{"formula": "HgGaAlSeTe₃", "sg": "P1", "xc": "DFT (PBEsol)", "average volume per atom [A^3/atom]": 30.0}
{"formula": "Al₅InP₂As₄", "sg": "P3m1", "xc": "SCAN", "average volume per atom [A^3/atom]": 22.8}
{"formula": "zinc blende SiGe", "xc": "DFT (PBEsol)", "average volume per atom [A^3/atom]": 21.3}
{"formula": "Ba₃GeO₅", "sg": "P4/ncc", "xc": "DFT (r2SCAN)", "average volume per atom [A^3/atom]": 17.5}
{"formula": "Lu₂Co₇", "sg": "R-3m", "xc": "DFT (r2SCAN)", "average volume per atom [A^3/atom]": 13.8}
{"formula": "NaBa4Be2Zr2B6O18ICl2", "sg": "P42nm", "xc": "DFT (PBEsol)", "average volume per atom [A^3/atom]": 14.5}
{"formula": "antifluorite Rb₂O", "case": "at 1.5 GPa", "xc": "optB88-vdW", "average volume per atom [A^3/atom]": 24.8, "measured": "Rb2O (Fm-3m) at ambient pressure: volume 25.52 Å³/atom (diffraction)"}
{"formula": "PaNiAg4", "sg": "C2", "xc": "DFT (r2SCAN)", "average volume per atom [A^3/atom]": 17.5}
{"formula": "LuNbO4", "sg": "Cmcm", "xc": "r2SCAN+D3(BJ)", "average volume per atom [A^3/atom]": 15.3}
{"formula": "Sc₆SbAs₃Se₂", "sg": "C2", "xc": "PET-OMAD-S (machine-learned potential)", "average volume per atom [A^3/atom]": 20.6}
{"formula": "MgMn₄S₄Te", "sg": "I-4m2", "xc": "MACE-MPA-0 (machine-learned potential)", "average volume per atom [A^3/atom]": 24.5}
{"formula": "YNb₂Ni₂", "sg": "I4/mmm", "xc": "DFT (PBEsol)", "average volume per atom [A^3/atom]": 17.4}
{"formula": "Ag₃PuCl₆", "sg": "R-3", "xc": "r2SCAN+rVV10", "average volume per atom [A^3/atom]": 25.4}
{"formula": "C₁₂H₁₂Br₂CdN₂O₂", "sg": "P-1", "xc": "r2SCAN+rVV10", "average volume per atom [A^3/atom]": 10.1, "measured": "volume 10.56 Å³/atom (296 K, diffraction)"}
{"formula": "HfTaV2Ge2", "sg": "P4mm", "xc": "hybrid DFT (HSE06)", "average volume per atom [A^3/atom]": 15.7}
{"formula": "MoCoIr₂", "sg": "P4/mmm", "xc": "DFT (PBEsol)", "average volume per atom [A^3/atom]": 13.3}